Measured properties

formula & method & unit cell volume [Å³] \\
\hline
Li2MnO3 (C2/m, Z = 4, diffraction) & experiment & 197.7 \\